First-principles data

1. KTe3 [Pmmn]: r2SCAN+rVV10 atomic volume 36.5 Å3/atom
2. YPb [Pm-3m]: PBE atomic volume 29.0 Å3/atom
3. C₂Mg₃N₆V₆ [P3̄1m]: r2SCAN atomic volume 9.5 Å3/atom
4. rock-salt ZnTe [Fm-3m]: PBE atomic volume 23.8 Å3/atom; vs lab value: ZnTe (F-43m): volume = 28.22 Å³/atom (diffraction)
5. NaCl-type strontium monosulfide: r2SCAN atomic volume 27.6 Å3/atom; vs lab value: volume = 27.27 Å³/atom (diffraction)
6. S₄Sc₅Sn [R3̄m], no spin: PBE atomic volume 19.3 Å3/atom
7. lithium borocarbide [P6₃/mmc], at 6 GPa: PBE+D3 atomic volume 7.2 Å3/atom
8. MoNTi [I4̄m2]: PBEsol atomic volume 11.7 Å3/atom
9. rutile-type ruthenia: r2SCAN atomic volume 10.4 Å3/atom; vs lab value: volume = 10.45 Å³/atom (diffraction)
10. FHKO₃P [P2₁]: r2SCAN+rVV10 atomic volume 13.4 Å3/atom
11. Al₄CuRh [I422]: SevenNet-l3i5 (machine-learned potential) atomic volume 15.2 Å3/atom
12. AgLiMgS₂ [Pbcn]: PBE atomic volume 21.9 Å3/atom